Calculated properties

Task: estimate the r2SCAN result for ZrSc2Pt3Pd3In3 (space group No. 44) (-1% equibiaxial strain in (100)).
Answer: lattice constant a 4.684 Å, lattice constant b 13.78 Å, lattice constant c 6.487 Å, density 11.35 g/cm³, mean distance to the nearest neighbour 2.798 Å and shortest distance from Pt to its first shell of neighbours 2.791 Å

Q: What does rev-vdW-DF2 give for NbFeSb half-Heusler?
A: The lattice constant a is 5.930 Å.
As measured, it has a = 5.95 Å (half-Heusler).

Task: estimate the r2SCAN result for HfGeSe (space group No. 129).
Answer: lattice constant a 3.713 Å, lattice constant c 8.197 Å, density 9.702 g/cm³, mean distance to the nearest neighbour 2.741 Å and mean distance from Se to its 5 nearest neighbours 2.829 Å
Experiment gives it a = 3.69, c = 8.2 Å (diffraction) and a density of 9.8 g/cm³ (tetragonal, X-ray density from lattice parameters).

Q: What does PBE give for Be2C (space group No. 225)?
A: The lattice constant a is 4.328 Å.
In experiments on Be2C (Fm-3m), a = 4.33 Å (CaF2 type).